Simulation summary

Pa2MgO6 (Pnnm, #58) by HSE -> computed bandgap 4.71 eV
ordered MgZr0.5Ti1.5O5 (Cm, #8) by HSE -> computed bandgap 4.73 eV
SnMgBa2S5 (Cmc2_1, #36) by HSE -> computed bandgap 1.26 eV
CsCl-type EuTe by HSE -> computed bandgap 0.00 eV [expt.: EuTe (NaCl structure, Fm-3m): optical gap 2.0 eV (300 K, absorption edge, optical absorption)]
La6GeTe5 (010) surface (C2/m, #12), 20.2 Å slab by HSE03 -> computed bandgap 0.00 eV
chalcostibite CuSbS2, (001)-plane biaxial strain: -2.4%, cell clamped out of plane by DD-r²SCANH -> computed bandgap 1.64 eV [expt.: CuSbS2 (Pnma): band gap 1.5 eV (direct, p-type)]
Li2PbUBr8 (P-1) by HSE -> computed bandgap 2.74 eV
AgSc5SeS7 (R3m, #160) by SCAN0 -> computed bandgap 3.41 eV
NaGe3P3 (Pmc21), on the r2SCAN structure by r²SCAN0 -> computed bandgap 2.59 eV [expt.: optical gap 2.06 eV (at an unstated temperature, by diffuse reflectance)]
Li14ZnSn (P4/mmm) by HSE -> computed bandgap 0.00 eV
Cs3KLi2P2 (Pm), +2.25% shear strain between [001] and [010] by HSE -> computed bandgap 1.65 eV
AlBiO3 (P4mm, #99), P = 10 GPa by HSE -> computed bandgap 2.89 eV